DFT results

Ti2VB4C in R-3m was studied in r2SCAN, where its ρ equals 4.85 g/cm³, its energy above the lowest-energy combination of other phases equals 53 meV per atom, its E_coh equals 6.74 eV per atom and its density of states at the Fermi energy equals 0.29 per eV per atom.
Within r2SCAN, Zn3WN4 in P-43m is found to have a CBM effective mass of 1.10 m_0.
Within r2SCANh, RbRu(CO3)2 in R-3 is found to have a cell volume per atom of 13 Å3/atom.
Within PBE, Li2AuTl in F-43m is found to have a ρ of 9.33 g/cm³, an energy above the lowest-energy combination of other phases of 28 meV per atom, an E_coh of 2.43 eV per atom and a density of states at the Fermi energy of 0.32 per eV per atom.
Within PBEsol, Na8Ti3SnO12 in C2 (at 4 GPa) is found to have a maximum first-shell Na–neighbour separation r_max of 2.508 Å and a relative change in volume ΔV/V0 of -3.775 %.
Experimentally, MgZn2O3 (alloy, P63mc) has a band gap of 3.99 eV (film, optical transmission). Within PBE0, MgZn2O3 in P3m1 (+1% axial strain in the [0001] direction) is found to have a calculated direct band gap of 3.667 eV.
lithium strontium vanadate (LiSrVO4) in Cc was studied in r2SCAN+rVV10, where its cell volume per atom equals 13 Å3/atom.
Within r2SCAN+rVV10, ordered InI0.5Br0.5 in Amm2 is found to have a total magnetic moment per atom of 0.0 μ_B/atom.